DFT results

* hexagonal intermetallic CeNi$_2$Pt$_3$ (P6/mmm): GGA-PBE bulk elastic modulus 173 GPa
* monoclinic ordered NiSn$_{0.25}$Si$_{0.75}$ (Pm): r²SCAN enthalpy of formation -0.33 eV atom⁻¹
* SrReO3 (R-3c): r²SCAN atomic volume 12.5 Å³/atom
* HfTaO4 (I41/a): TPSS (remark: doubtful) density of states within about 0.4 eV of the Fermi energy 0.588 states/eV per atom
* orthorhombic KBaLaI$_6$ (potassium barium lanthanum iodide) (Fdd2): r²SCAN mass density 3.46 g/cc, decomposition energy ΔE$_d$ (compound minus competing phases) 45 meV per atom, E$_{coh}$ 3.43 eV atom⁻¹
* Heusler LiPd$_2$Ge (Fm-3m): WC density of states within about 0.2 eV of the Fermi energy 0.446 states/eV per atom, avg. Fermi velocity v$_F$ 7.136 10⁵ m/s
* tetragonal Na$_2$ZnSiSe$_4$ (I-4): the Wannier-Mott model (on r2SCAN's masses and permittivity) exciton radius in the hydrogenic Wannier-Mott model 15.1 Å, Wannier–Mott exciton Rydberg energy Ry* 0.098 eV
* Ti2Cu4Sn3 (P3m1): r²SCAN bulk elastic modulus 108 GPa
* cubic LiF (lithium fluoride) (Fm-3m), (111)-plane biaxial strain: +1%: GW (G₀W₀@LDA) theoretical band gap E$_g$ 13.86 eV [experimental value: unstrained LiF (rock-salt, Fm-3m): band gap 14.0 eV (approximate)]
* orthorhombic AgSi$_2$P$_3$ (Imm2): r²SCAN mass density 3.67 g/cc, decomposition energy ΔE$_d$ (compound minus competing phases) -8 meV per atom, E$_{coh}$ 3.88 eV atom⁻¹
* tetragonal CaRu$_2$Ge$_2$ (calcium ruthenium germanide) (I4/mmm): r²SCAN mass density 7.13 g/cc, E$_{coh}$ 5.05 eV atom⁻¹, DOS at E$_F$ 0.38 per eV per atom
* AlB2-type TaB$_2$: PET-MAD-S 1.6 (machine-learned potential) atomic volume 9.1 Å³/atom [experimental value: volume 8.90 Å³/atom (diffraction)]